Crystal; Space group; Case; Functional; Remark; Result; measured
C13H15ClN2O6; P21; -; hybrid DFT (HSE06); -; "computed minimum direct energy gap 2.97 eV; computed band gap with SOC 2.97 eV"; -
CoP2O6; P-31m; -; DFT (PBEsol); not the ground state; enthalpy of formation -1.81 eV/atom; -
Ba3Pd4Ag2; C2/m; -; DFT (r2SCAN); -; "mean atoms-in-molecules (AIM) basin volume for Ba 27.1 Å³; mean atoms-in-molecules (AIM) basin volume for Pd 27.4 Å³; mean atoms-in-molecules (AIM) basin volume for Ag 26.2 Å³"; -
Mo3Ga on InAlAs2(001); -; -; r2SCAN with HSE06 band edges; this method failed its lab check; "n-SBH 0.58 eV; p-SBH 0.78 eV"; -
C13H14N2O2; P-1; -; r2SCAN+rVV10; -; "E_above_hull 200 meV/atom; atomisation energy per atom 4.93 eV/atom; ρ 1.35 g/cm^3"; -
HfVO4; C2/m; -; r2SCAN+DMFT at 600 K; -; minimum of the magnetic-ion character at the VBM and at the CBM (DMFT, 0 if gapless or if the gap is set by a wide band) 82 %; -
LiSr3SbO6; R-3c; -; DFT (r2SCAN); -; "electron DOS effective mass 0.43 m₀; effective DOS Nc (T = 300 K) 7e+18 cm⁻³; E_CB2 − E_CB1 1.42 eV; hole effective mass 2.7 m₀; hole DOS effective mass 5.5 m₀; valence band effective density of states Nv at 300 K 3.3e+20 cm⁻³"; -
LaNiPdGa; R3m; -; DFT (r2SCAN); -; "Vzz at the Ga nucleus 9.56 ×10²¹ V/m²; Ga quadrupolar asymmetry parameter ηQ 0.00; magnitude of the Ga quadrupole coupling constant 39.5 MHz; highest Ga NQR frequency 19.8 MHz"; -
Cu2ZnF8; P21/c; -; DFT (r2SCAN); -; net spin moment 0.00 μ_B/atom; -
LaAg7Zn5; Imm2; -; DFT (r2SCAN); -; "absorptive part of the interband relative permittivity at 3 eV 6.0; absorptive part of the interband relative permittivity at 5 eV 5.2"; -
La2Sc2O5; Imma; -; DFT (r2SCAN); -; "real part of the relative permittivity at 633 nm 4.7; dielectric loss factor ε″ at 633 nm wavelength 2.9"; -
PrOs4B4; P42/n; -; DFT (r2SCAN); -; "lightness (L*) 75; CIE a* 0.00; b* coordinate in CIELAB colour space 1; metric chroma C*ab 1"; -
La3(BO3)S3; P-1; electrons in the conduction band; r2SCAN+SOC; -; "thermoelectric power (TEP) at 900 K with doping of 1e+18 per cubic centimetre -598 μV K⁻¹; thermoelectric power (TEP) at 900 K with doping of 1e+19 per cubic centimetre -400 μV K⁻¹; thermoelectric power (TEP) at 900 K with doping of 1e+20 per cubic centimetre -202 μV K⁻¹; thermoelectric power (TEP) at 900 K with doping of 1e+21 per cubic centimetre -46 μV K⁻¹"; -
Sc4PdPtCu2; R-3m; -; DFT (r2SCAN); -; enthalpy of formation -0.71 eV/atom; -
tetragonal lead monoxide; -; +3% biaxial (110) strain at constant perpendicular cell length; B3PW91; -; computed Eg (direct) 3.423 eV; unstrained PbO (P4/nmm): smallest direct gap = 2.84 eV (300 K, optical absorption)
La2RuRh3As4(112) surface; P-4m2; RhAs termination above La2RuRhAs2; DFT (r2SCAN); -; "outward displacement of the outermost As atoms relative to the slab centre -0.23 Å; outward displacement of the outermost Rh atoms relative to the slab centre -0.32 Å"; -
Rh5GaSn2; Pbam; -; DFT (r2SCAN); -; "abs. cross section per particle volume (small sphere in water, 400–700 nm) 16 μm²/μm³; abs. cross section per particle volume (small sphere in water, 700–1350 nm) 3.6 μm²/μm³"; -
Ga8SnO12F4; C2/m; -; rev-vdW-DF2; -; ρ 5.50 g/cm^3; -
rhombohedral ZnSnF6(01-12) with an orthorhombic SnWO4(010) overlayer; -; -; r2SCAN+rVV10 with HSE06 band edges; -; "valence band step from ZnSnF6 to SnWO4 4.49 eV; conduction band step from ZnSnF6 to SnWO4 -0.06 eV"; -
Bi2VO5; Ama2; -; r2SCAN+U; -; "number of electrons in occupied 6s states per Bi atom 1.8; band center ε_6s − E_VBM of occupied Bi states -9.50 eV; number of electrons in occupied 6p states per Bi atom 1.3; band center ε_6p − E_VBM of occupied Bi states -5.04 eV; number of electrons in occupied 3d states per V atom 3.0; band center ε_3d − E_VBM of occupied V states -3.94 eV"; -
interface of AlAs with Al0.1875Ga0.8125As (substrate: AlP0.875Sb0.125(001)); -; -; HSE06+SOC; -; "conduction band step from AlAs to Al0.1875Ga0.8125As 0.312 eV; valence band step from Al0.1875Ga0.8125As to AlAs -0.497 eV; computed Eg(AlAs) 1.814 eV; computed Eg(Al0.1875Ga0.8125As) 1.629 eV"; -
PbPaWO6; P-31c; -; hybrid DFT (HSE06); -; size of the largest magnetic moment inside any tungsten atomic sphere 0.40 μB; -
ordered Nb5Sn1.5Ge1.5; Fmm2; -; DFT (r2SCAN); -; ρλ figure of merit along the worst transport axis 28.9 ×10⁻¹⁶ Ω m²; -
V0.75Ti0.25O2; C2/m; randomly substituted solid solution; r2SCAN+U; -; volume 11.6 Å³/atom; -
SrMg2MnSe4; Cmcm; -; DFT (r2SCAN); -; "first-neighbor distance r(Mn–Se) 2.45 Å; first-neighbor distance r(Mg–Se) 2.70 Å; first-neighbor distance r(Sr–Se) 3.08 Å"; -
melt-quenched amorphous In0.13Sb0.55Se0.32; -; -; r2SCAN+rVV10; a learned potential made the glass; mass density 5.87 g/cm^3; -
Ta6Ru5Rh; C2/m; -; DFT (r2SCAN); -; compression modulus 266 GPa; -
Sr2Co4GaSi3; P4mm; -; DFT (r2SCAN); -; "modulus of elasticity in shear 60.7 GPa; Young's modulus 145 GPa; Poisson's ratio (μ) 0.19; ρ 5.57 g/cm^3; bulk modulus B 70.7 GPa; universal anisotropy index A^U 1.1"; -
Ga2Ge3S3Te3; R3m; -; rVV10; -; computed bandgap energy 0.00 eV; -
Sc3VPt12; P4/mmm; -; DFT (r2SCAN); -; net spin moment 0.00 μ_B/atom; -
Pd8Pt2Bi; C2/m; -; DFT (r2SCAN); -; "lightness (L*) 85; CIE a* 1; b* coordinate in CIELAB colour space 4; metric chroma C*ab 4"; -
Ti3VGa2; P-3m1; -; DFT (r2SCAN); -; "real part of the relative permittivity at 633 nm 7.6; dielectric loss factor ε″ at 633 nm wavelength 26"; -